DFT results

crystal & symmetry & case & measured & method & atomic volume [Å3/atom] \\
\hline
MgZrPd₂ & I4mm, no. 107 & - & - & DFT (PBEsol) & 17 \\
MnRhCoGe & F4̄3m, no. 216 & - & - & DFT-LDA & 12 \\
BaCrSe₂F & P2₁/m, no. 11 & - & - & DFT (r2SCAN) & 23 \\
Sb₃InTe₆ & R3̄m, no. 166 & R3̄m-ordered, unlike-pair fraction 17% & - & r2SCAN+D3(BJ) & 32 \\
Zn₃MoN₄ & P4̄3m, no. 215 & - & Zn3MoN4 (Pmn21): volume = 12.33 Å³/atom (295 K, diffraction) & hybrid DFT (HSE06) & 12 \\
Sc4NiRu & P4/mmm & - & - & DFT (r2SCAN) & 20 \\
VCr5Pd2 & P-4m2 & - & - & rev-vdW-DF2 & 13 \\
Hf₃TcRu₂ & P4/mmm, no. 123 & - & - & DFT (r2SCAN) & 17 \\
HfAlC₂ & P4/mmm, no. 123 & +1.2% [001] uniaxial strain & - & DFT (r2SCAN) & 11 \\
Ba₄Hf₃O₁₀ & I4/mmm, no. 139 & - & - & DFT (r2SCAN) & 15 \\
ScMnNi4 & F-43m & - & - & r2SCAN+rVV10 & 13 \\
MgCdSi₂Sb₄ & I4̄, no. 82 & - & - & Hartree-Fock & 32 \\
Ti2N & Pbcn & - & Ti2N (I41/amd): volume = 12.58 Å³/atom (diffraction) & DFT (PBEsol) & 12 \\
InGaV₂O₈ & C2/m, no. 12 & - & - & PET-OMAD-S (machine-learned potential) & 13 \\
Hf₃CdC₂ & P6₃/mmc, no. 194 & biaxially strained by +1.6% in the (112̄0) plane & - & PET-OMAD-S (machine-learned potential) & 16 \\
Na₃BP₂O₈ & C2/c, no. 15 & - & volume = 11.78 Å³/atom (diffraction) & DFT (r2SCAN) & 12 \\
La2CoO4 & P42/ncm & - & La2CoO4 (Cmce): volume = 13.50 Å³/atom (diffraction) & r2SCAN+U & 14 \\
AgTl₂Pb₂ & P4bm, no. 100 & spin-paired calculation & - & DFT (r2SCAN) & 29 \\
AgNiVO4 & Pnma & - & - & r2SCAN+U & 12 \\
KBaSrO₆At & F4̄3m, no. 216 & - & - & hybrid DFT (HSE06) & 17 \\
Eu2YbWO6 & C2/m & - & - & r2SCAN+U & 14 \\
NbW & P4/nmm, no. 129 & - & - & DFT (PBEsol) & 16 \\
Sr₃Fe₂RhO₉ & P4/mmm, no. 123 & - & - & r2SCAN+U & 12 \\
Na₂S₃ & Fdd2, no. 43 & - & - & hybrid DFT (HSE06) & 27 \\